compound, symmetry, case, theory, volume [Å³/atom], expt.
cubic Ni3SnN, "Pm-3m, no. 221", +3% biaxial strain in the (111) plane, BLYP, 12.9, -
BaCoNiP2, I-4m2, -, r²SCAN+rVV10, 17.8, -
monoclinic IrPt2Ge4, "C2/m, no. 12", -, PET-OMAD-S (machine-learned potential), 16.6, -
FeSbO4, I41md, -, r²SCAN+U, 11.1, -
HgZn2SeTe2, C222, -, HSE, 26.0, -
tetragonal CaAg2Ge2, "P4/nmm, no. 129", -, r²SCAN, 20.7, CaAg2Ge2 (I4/mmm): volume = 20.49 Å³/atom (diffraction)
orthorhombic ScSbO4, "Cmmm, no. 65", -, r²SCAN, 11.9, -
rhombohedral ErIn(BO3)2, "R-3, no. 148", -, r²SCAN, 11.0, -